Computed values

Q: What does r2SCAN meta-GGA give for Ba2Sr3InAl5 (P-6m2, No. 187)?
A: The states at the Fermi level is 0.67 per eV per atom.

Task: estimate the r2SCAN meta-GGA result for YTa(PO4)2(SO4) (Cc, No. 9) (remark: signs depend on the cell's orientation).
Answer: electrons' part of the Pockels coefficient (r11) -0.61 pm/V, electrons' part of the Pockels coefficient (r33) 0.76 pm/V, electrons' part of the Pockels coefficient (r21) 0.63 pm/V, electrons' part of the Pockels coefficient (r23) -0.12 pm/V, electrons' part of the Pockels coefficient (r42) -0.13 pm/V and electrons' part of the Pockels coefficient (r13) -0.69 pm/V

Task: estimate the r²SCAN+rVV10 result for Bi2S2ICl (Pmm2, No. 25).
Answer: density 5.69 g/cm³

Task: estimate the MACE-MPA-0 (machine-learned potential) result for Hf2Ti2GeSi (P4mm, No. 99).
Answer: lowest optical phonon at the zone centre (negative if imaginary) 89.49 cm⁻¹

Q: What does r²SCAN+rVV10 give for Na2InAlS4 (I-4)?
A: The mean Bader basin volume (Na) is 10.2 Å³, the mean Bader basin volume (In) is 18.6 Å³, the mean Bader basin volume (Al) is 5.2 Å³ and the mean Bader basin volume (S) is 36.7 Å³.

Q: What does HSE06+BSE give for ScZnAlO4 (R3m) (-1.2% uniaxial strain along [0001])?
A: The binding energy of the lowest direct exciton is 0.483 eV, the energy of the lowest bright exciton is 4.650 eV and the refractive index at 589 nm with excitons is 2.001.

Task: estimate the r2SCAN meta-GGA result for SrNi4P2 (Cmmm, No. 65).
Answer: electrons per atom (filled shells, Ni 3d) 8.9, band centre from the Fermi level (filled shells, Ni 3d) -2.03 eV, electrons per atom (filled shells, P 3p) 4.1 and band centre from the Fermi level (filled shells, P 3p) -4.44 eV

Task: estimate the r²SCAN+rVV10 result for C32H36FeN4 (P-1, No. 2).
Answer: electrons per atom (filled shells, C 2p) 2.8 and band centre from the valence band top (filled shells, C 2p) -5.94 eV

Task: estimate the DFT (PBEsol) result for In3AlPSb3 (R3m).
Answer: density of states within about 0.4 eV of the Fermi level 0.066 states/eV per atom

Q: What does r²SCAN+rVV10 give for tetradymite (Bi2Te2S) (R-3m, No. 166) (sheared by +3.38% between the [1-100] and [0001] axes)?
A: The energy relative to the unstrained cell is 1.554 meV/atom and the shear stress is 0.419 GPa.

Task: estimate the r²SCAN with the coupling to phonons result for scandium dodecaboride (ScB12) (I-42m, No. 121) (spin-orbit: if heavy).
Answer: Sommerfeld coefficient γ in r2SCAN, with any correction for spin-orbit coupling 4.07 mJ/(mol K²)

Q: What does r²SCAN+rVV10 give for Mg(0001) [P63/mmc] with a Cu2SnTe3(101) [Imm2] overlayer?
A: The work of separation is 0.947 J/m², the shortest distance across is 2.57 Å and the contact potential is 0.715 eV.

Q: What does r2SCAN meta-GGA give for a (100) slab of Heusler Ni2NbGa (terminated by half a plane of Ni, with NbGa beneath)?
A: The outer atoms move out from slab middle (Ni) is -0.27 Å.

Task: estimate the r²SCAN and r²SCAN+rVV10 result for RhSiTe3 (R-3, No. 148).
Answer: electronic permittivity 15.4, ionic permittivity 0.61, refractive index 3.93, birefringence 0.925, reflectance below the gap 0.353 and electronic polarisability 26.1 Å³ per formula unit

Q: What does r²SCAN+rVV10 give for Mg5ZnCl12 (C2/m, No. 12)?
A: The energy above hull is 4 meV/atom, the cohesive energy is 3.56 eV/atom and the density is 2.58 g/cm³.

Task: estimate the HSE06 + spin-orbit coupling result for electrons in Zn4Se3S (R3m, No. 160).
Answer: highest power factor over relaxation time (300 K) 1.6 ×10¹⁰ W/(m K² s), highest power factor over relaxation time (600 K) 4.3 ×10¹⁰ W/(m K² s) and highest power factor over relaxation time (900 K) 7.7 ×10¹⁰ W/(m K² s)

Task: estimate the r2SCAN meta-GGA result for La3Ru2Sn3 (C2/m, No. 12).
Answer: states at the Fermi level per eV per atom of its element (La 5d) 0.40, states at the Fermi level per eV per atom of its element (La 4f) 0.10, states at the Fermi level per eV per atom of its element (Ru 4d) 0.65, states at the Fermi level per eV per atom of its element (Sn 5s) 0.055 and states at the Fermi level per eV per atom of its element (Sn 5p) 0.45

Task: estimate the HSE06 hybrid DFT result for monoclinic wolframite-type copper tungstate (remark: not the ground state).
Answer: net magnetic moment 0.17 μB per atom

Q: What does r²SCAN+rVV10 with HSE06 band edges give for the LiTaO3(10−10)–TiN(001) interface?
A: The electron barrier is 0.706 eV.

Q: What does r2SCAN meta-GGA give for a (0001) slab of TcMnOs6 (P-6m2, No. 187)?
A: The surface energy is 2.89 J/m².

Task: estimate the r²SCAN+U result for Pb7Fe7F34 (P-1, No. 2).
Answer: energy above hull 4 meV/atom, density 6.04 g/cm³ and formation energy with spin-orbit coupling -2.559 eV/atom

Q: What does r2SCAN meta-GGA give for CaSbAsO6 (P-31c, No. 163)?
A: The vibrational free energy (50 K) is 76 meV/atom, the vibrational free energy (100 K) is 75 meV/atom, the vibrational free energy (200 K) is 68 meV/atom, the vibrational free energy (298 K) is 55 meV/atom, the vibrational free energy (600 K) is -21 meV/atom and the vibrational free energy (1000 K) is -175 meV/atom.

Q: What does DFT (PBEsol) give for tetragonal perovskite potassium manganese fluoride (I4/mcm, No. 140) (remark: not the ground state)?
A: The volume is 14.5 Å³ per atom.
As measured, KMnF3 (Pm-3m) has a volume of 14.70 Å³/atom (298 K, diffraction).

Q: What does r2SCAN meta-GGA give for KNa2PtO2 (Pnnm, No. 58)?
A: The distance to the next valence band of its spin is 0.25 eV.